HSE06 predicts that FeCdK$_{2}$F$_{6}$ (#139) has a largest sphere-integrated Fe moment magnitude of 3.44 μB.
HSE06 gives In$_{3}$MnTl$_{3}$Br$_{8}$ (#166) a largest sphere-integrated Mn moment magnitude of 4.59 μB.
HSE06 gives IrMnMg$_{2}$O$_{6}$ (#146) a largest sphere-integrated Mn moment magnitude of 2.99 μB, a largest sphere-integrated Ir moment magnitude of 0.60 μB and a largest sphere-integrated O moment magnitude of 0.11 μB.
HSE06 gives Os$_{2}$PbO$_{2}$Cl$_{6}$ (#71) a largest sphere-integrated Os moment magnitude of 0.61 μB.
HSE06 predicts that V$_{4}$FeMnO$_{12}$ (#5) has a largest sphere-integrated Mn moment magnitude of 4.13 μB and a largest sphere-integrated Fe moment magnitude of 3.45 μB.
HSE06 predicts that LiPbCrO4 (Imma) has a largest sphere-integrated Cr moment magnitude of 2.47 μB.
HSE06 gives Fe5Ti3O12 (P1) a largest sphere-integrated Fe moment magnitude of 3.96 μB and a largest sphere-integrated O moment magnitude of 0.11 μB.
HSE06 predicts that Li7Ni5O12 (C2) has a largest sphere-integrated Ni moment magnitude of 1.69 μB and a largest sphere-integrated O moment magnitude of 0.11 μB.
HSE06 predicts that TiMnO$_{4}$ (#14) has a largest sphere-integrated Mn moment magnitude of 2.58 μB.
HSE06 predicts that Cr(PO4)F (C2/c) has a largest sphere-integrated Cr moment magnitude of 1.73 μB.
HSE06 gives Ca2AgCoF8 (Cmmm) a largest sphere-integrated Co moment magnitude of 3.06 μB and a largest sphere-integrated Ag moment magnitude of 0.25 μB.
HSE06 predicts that Ni$_{2}$SrK$_{3}$F$_{9}$ (#164) has a largest sphere-integrated Ni moment magnitude of 1.75 μB.
HSE06 predicts that ZnCuAs$_{2}$O$_{7}$ (#14) has a largest sphere-integrated Cu moment magnitude of 0.78 μB.
HSE06 predicts that FrRb2PtO2 (Pnnm) has a largest sphere-integrated Pt moment magnitude of 0.43 μB and a largest sphere-integrated O moment magnitude of 0.21 μB.
HSE06 predicts that TlSrLaCuO5 (P4mm) has a largest sphere-integrated Cu moment magnitude of 0.67 μB.
HSE06 predicts that cubic perovskite KMnF3 (Pm-3m) has a largest sphere-integrated Mn moment magnitude of 4.24 μB. Experiment gives KMnF3 (Pm-3m) an ordered moment of 5.1 μB (perovskite, for Mn, neutron diffraction).
HSE06 gives AlMnO$_{3}$ (#2) a largest sphere-integrated Mn moment magnitude of 3.28 μB.
HSE06 predicts that CoF$_{3}$ (#140) has a largest sphere-integrated Co moment magnitude of 3.17 μB. Experiment gives CoF3 (R-3c) an ordered moment of 4.4 μB (for Co, 4.2 K).
HSE06 gives ZnNi4O8 (R-3m) a largest sphere-integrated Ni moment magnitude of 1.71 μB.
HSE06 predicts that Mn$_{2}$Sr$_{2}$O$_{5}$ (#123) has a largest sphere-integrated Mn moment magnitude of 3.18 μB. When Mn2Sr2O5 (Pbam) is measured, the ordered moment is 3.44 μB (for Mn, 20 K, neutron powder diffraction).
HSE06 gives Rb2KCrF6 (Fm-3m) a largest sphere-integrated Cr moment magnitude of 2.43 μB.
HSE06 gives Ag2NiVS4 (P-42m) a largest sphere-integrated Ni moment magnitude of 1.00 μB and a largest sphere-integrated V moment magnitude of 0.47 μB.
HSE06 predicts that MnIBr$_{2}$ (#8) has a largest sphere-integrated Mn moment magnitude of 4.18 μB and a largest sphere-integrated I moment magnitude of 0.27 μB.
HSE06 gives K6Tl3Cl14 (P3) a largest sphere-integrated Tl moment magnitude of 0.23 μB and a largest sphere-integrated Cl moment magnitude of 0.14 μB.